DFT results

When intermetallic CoCuAl4 (R-3m) is calculated with DFT (PBEsol), the lowest optical phonon frequency at Γ (imaginary shown as negative) is 116.4 1/cm, the ρ_ab (phonon-limited, 300 K) is 8.063 μΩ cm, the phonon-limited electrical resistivity ρ_c at 300 K is 11.40 μΩ cm, the electron-phonon mass enhancement parameter λ is 0.311 and the electronic MFP λ_e (T = 300 K) is 11.55 nm.
We ran r2SCAN+rVV10 with HSE06 band edges on a cubic NbC(100)/cubic LaAlO3(110) Schottky contact (remark: this method failed a lab check: a barrier's change between two metals on one substrate) and found that its n-type Schottky barrier height is 0.897 eV and its p-type Schottky barrier height is 3.97 eV.
We ran r2SCAN meta-GGA on Al2GaHf3NiPd2 (Amm2) and found that its Hf 5d contribution to N(E_F) in states per eV per Hf atom is 0.37, its Ni 3d contribution to N(E_F) in states per eV per Ni atom is 0.20, its Pd 4d contribution to N(E_F) in states per eV per Pd atom is 0.11, its Ga 4s contribution to N(E_F) in states per eV per Ga atom is 0.016, its Ga 4p contribution to N(E_F) in states per eV per Ga atom is 0.11 and its Al 3p contribution to N(E_F) in states per eV per Al atom is 0.11.
When CuV3O8 (P-1) is calculated with DFT (PBEsol), the formation energy from the elements is -2.1 eV/atom.
We ran r2SCAN meta-GGA on marcasite FeTe2 (at 300 K) and found that its lattice thermal conductivity along the a axis is 19 W/m-K, its κ_L along b is 18 W/m-K and its κ_lat (c axis) is 18 W/m-K. As measured, it has a thermal conductivity of 3.36 W/(m K) (polycrystal, 300 K, measured total).
When the C2SiV4(130) surface (Cmcm) (terminated by Si over V) is calculated with r2SCAN meta-GGA, the displacement of surface silicon atoms away from the middle of the slab is 0.14 Å.
When cesium thulium hafnium sulfide (Cs2Tm2HfS6) (C2/m) is calculated with HSE06 hybrid DFT (remark: 4f levels left out), the computed minimum direct band gap is 3.29 eV, the computed E_g^SOC is 2.83 eV and the computed lowest direct energy gap with spin–orbit effects is 3.27 eV.
We ran r2SCAN+U on Fe7O2F14 (P-1) and found that its average volume per atom is 13 Å³/atom.
We ran r2SCAN+U on silver nickel fluoride (Ag2NiF8) (P21/c) and found that its shear modulus μ is 19.6 GPa, its modulus of elasticity is 50.0 GPa, its Poisson ratio (ν) is 0.27, its density is 4.89 g/cm3, its bulk modulus is 34.7 GPa and its universal anisotropy index A^U is 2.5.
When intermetallic Sc6RhAg5 (Cmmm) is calculated with r2SCAN meta-GGA, the N(E_F) is 0.68 per eV per atom.
We ran r2SCAN meta-GGA on the 121Sb Mössbauer resonance in titanium niobium antimonide (TiNb5Sb2) (P-4m2) and found that its Sb IS vs. InSb is 3.25 mm/s, its Sb quadrupole interaction eQV_zz is 0.49 mm/s, its electric field gradient (EFG) V_zz at antimony nuclei is -1.12 ×10²¹ V/m² and its antimony electric field gradient (EFG) asymmetry parameter is 0.20.
We ran r2SCAN+rVV10 on intermetallic Ca2NiAu3Ga4 (P-4m2) (+1.2% biaxial strain in the (100) plane) and found that its mean density of states in a window of roughly ±0.2 eV centred on E_F is 0.440 states/eV per atom and its mean in-plane stress (negative in compression) is 1.583 GPa.
When hole transport in BaGa2S6Si (P1) is calculated with HSE06 with spin–orbit coupling, the Seebeck coefficient α for a doping density of 1e+18/cm³ at 300 K is 694 uV/K, the Seebeck coefficient α for a doping density of 1e+19/cm³ at 300 K is 496 uV/K, the Seebeck coefficient α for a doping density of 1e+20/cm³ at 300 K is 301 uV/K and the Seebeck coefficient α for a doping density of 1e+21/cm³ at 300 K is 121 uV/K.
When MoTe2/TiNBr bilayer is calculated with r2SCAN+rVV10 with HSE06 band edges (remark: unreliable, as it has next to no gap; this method failed a lab check: barrier for holes), the valence band lineup (TiNBr measured from MoTe2) is -0.849 eV.
We ran r2SCAN+rVV10 on α-Hf2O9P2 and found that its formation energy from the elements is -3.2 eV/atom.
When CoCrO4 (Cmcm) (at 300 K) is calculated with r2SCAN+U, the κ_L along a in a single 100 nm grain is 7.3 W/m-K, the lattice thermal conductivity κ_L of an individual 100 nm crystallite along the b axis is 4.8 W/m-K and the intragrain lattice thermal conductivity along c for a grain size of 100 nm is 5.4 W/m-K.